Computed values

At the r²SCAN, quasi-harmonic to first order, at constant pressure, with the electrons' part, if any level, KW2O6 (space group Fm-3m) shows a heat capacity at constant pressure at 300 K by r2SCAN of 172.8 J/(mol K).

According to PBEsol+DMFT at 600 K with a fixed double counting, paramagnetic, BaFe4Sb12 (space group Im-3) has a paramagnet's gap by DMFT of 0.0 eV, a mass enhancement by DMFT of 1.6, an electronic heat capacity coefficient γ by DMFT, per formula unit of 109.4 mJ/(mol K²), an instantaneous local moment by DMFT of 1.77 μB and a lasting local moment by DMFT of 0.7 μB. Experimentally, BaFe4Sb12 (Im-3) has a band gap of 0 eV (a metal, no gap) and a Sommerfeld coefficient of 104 mJ/(mol K²) (filled skutterudite, C/T extrapolated to 0 K).

According to PET-OMAD-S (machine-learned potential), CGe3Si4 (space group P-43m) has a mean linear thermal expansion coefficient at 300 K of 4.513 10⁻⁶/K, a mean Grüneisen parameter at 300 K of 0.701, a heat capacity at constant pressure at 300 K of 164.72 J/(mol K) and an entropy at 298.15 K of 185.44 J/(mol K).

At the PET-OMat, harmonic (on a structure that the potential relaxed and DFT didn't) level, tantalum monohydride (TaH) (space group Cccm) (element: H) shows a ratio of the lowest phonon gap's upper edge to its lower (1 if there is no gap) by a learned potential of 5.15, a zero-point energy by a learned potential of 135.5 meV per atom, a vibrational entropy at 298 K by a learned potential of 39.0 J/(mol K), a harmonic heat capacity at 298 K by a learned potential of 25.8 J/(mol K), a mean frequency of H's vibrations by a learned potential of 1324 cm⁻¹ and a root-mean-square displacement of H along one axis at 298 K by a learned potential of 0.124 Å.

At the a learned potential, harmonic, at constant volume, on a structure that the potential relaxed and DFT didn't level, CsCuKNaSi4 (space group Ama2) shows a harmonic heat capacity at 298 K by a learned potential of 183.2 J/(mol K).

According to PBEsol, harmonic, at constant volume, SrIr2Ge2 (space group I4/mmm) (element: Ge) has a harmonic heat capacity at 298 K by PBEsol of 118.0 J/(mol K).

At the PET-OMAD-S (machine-learned potential) level, WC-type vanadium nitride (VN) (space group P-6m2) shows a lowest optical phonon at the zone centre (negative if imaginary) of 578.1 cm⁻¹, a mean linear thermal expansion coefficient at 300 K of 5.580 10⁻⁶/K, a thermal expansion coefficient across the c axis at 300 K of 4.566 10⁻⁶/K, a thermal expansion coefficient along the c axis at 300 K of 7.610 10⁻⁶/K, a mean Grüneisen parameter at 300 K of 1.546 and a heat capacity at constant pressure at 300 K of 33.68 J/(mol K). Experiment gives VN (B1, Fm-3m) a linear thermal expansion coefficient of 9.2 10⁻⁶/K. Experiment gives VN (Fm-3m) a linear thermal expansion coefficient of 8.1 10⁻⁶/K (294 to 1366 K, approximate). Experiment gives VN (rock salt, Fm-3m) a heat capacity of 38 J/(mol K).

According to PBEsol, fluorite-type lutetium dihydride (LuH2) has a mean linear thermal expansion coefficient at 300 K of 5.714 10⁻⁶/K, a mean Grüneisen parameter at 300 K of 0.967, a heat capacity at constant pressure at 300 K of 32.31 J/(mol K) and an entropy at 298.15 K of 43.83 J/(mol K).